{"compound": "LaMnCuP2", "space_group": "I-4m2, tetragonal", "method": "r²SCAN", "mean atomic volume [Å^3/atom]": 17.9}
{"compound": "Cd7S4Te2Se", "space_group": "Imm2", "method": "PBEsol", "mean atomic volume [Å^3/atom]": 27.6}
{"compound": "Rh3Ir2Pt", "space_group": "P4/mmm, tetragonal", "method": "r²SCAN", "mean atomic volume [Å^3/atom]": 14.1}
{"compound": "YbNi4Cd", "space_group": "F-43m", "system": "-3% biaxial strain in the (111) plane", "method": "HISS", "mean atomic volume [Å^3/atom]": 13.6}
{"compound": "half-Heusler TiNiSi", "experimental value": "TiNiSi (Pnma): volume = 13.19 Å³/atom (diffraction)", "method": "r²SCAN", "mean atomic volume [Å^3/atom]": 14.2}
{"compound": "NaSbS3", "space_group": "Cmc2_1, orthorhombic", "method": "rVV10", "mean atomic volume [Å^3/atom]": 23.8}
{"compound": "ordered Mg0.25Hg0.75S0.5Se0.5", "space_group": "R3m, rhombohedral", "method": "PBEsol", "mean atomic volume [Å^3/atom]": 21.0}
{"compound": "RaUBr6", "space_group": "Cc, monoclinic", "method": "r²SCAN+rVV10", "mean atomic volume [Å^3/atom]": 38.8}
{"compound": "Y3Mg3Pd2Au", "space_group": "P-62m, hexagonal", "method": "r²SCAN", "mean atomic volume [Å^3/atom]": 22.0}
{"compound": "Y5Cu2Zn", "space_group": "I4/mcm", "method": "r²SCAN", "mean atomic volume [Å^3/atom]": 24.5}
{"compound": "V5P6", "space_group": "Cmmm, orthorhombic", "method": "r²SCAN", "mean atomic volume [Å^3/atom]": 13.2}
{"compound": "La4B2CI5", "space_group": "C2/m", "method": "r²SCAN+rVV10", "mean atomic volume [Å^3/atom]": 32.1}
{"compound": "IrNb3S8", "space_group": "C2/c", "method": "r²SCAN+rVV10", "mean atomic volume [Å^3/atom]": 19.3}
{"compound": "hexagonal close-packed lutecium", "experimental value": "volume = 29.50 Å³/atom (diffraction)", "method": "PBEsol", "mean atomic volume [Å^3/atom]": 27.6}
{"compound": "Na3CrCl6", "space_group": "P-31c", "method": "r²SCAN+U", "mean atomic volume [Å^3/atom]": 24.1}
{"compound": "TiOsAl2", "space_group": "F-43m", "method": "LAK", "mean atomic volume [Å^3/atom]": 14.6}
{"compound": "Cu3AsSe3S", "space_group": "R3m, rhombohedral", "method": "HSE06", "mean atomic volume [Å^3/atom]": 20.8}
{"compound": "Mg3MoO6", "space_group": "R3, rhombohedral", "method": "PET-OMat-S (machine-learned potential)", "mean atomic volume [Å^3/atom]": 10.8}
{"compound": "La2PdPt3Al2", "space_group": "P3m1", "method": "r²SCAN", "mean atomic volume [Å^3/atom]": 20.8}
{"compound": "HfZrAuN", "space_group": "Cmcm, orthorhombic", "method": "r²SCAN", "mean atomic volume [Å^3/atom]": 15.8}
{"compound": "Mg2Pb2SnS5", "space_group": "R3m, rhombohedral", "system": "pressurized to 1 GPa", "method": "LDA", "mean atomic volume [Å^3/atom]": 21.5}
{"compound": "TlFeNpO6", "space_group": "P-31c", "method": "r²SCAN", "mean atomic volume [Å^3/atom]": 13.0}
{"compound": "CdMnGa4S8", "space_group": "P-4, tetragonal", "method": "r²SCAN", "mean atomic volume [Å^3/atom]": 22.4}
{"compound": "RhSeBr", "space_group": "C2/m", "method": "r²SCAN+rVV10", "mean atomic volume [Å^3/atom]": 22.5}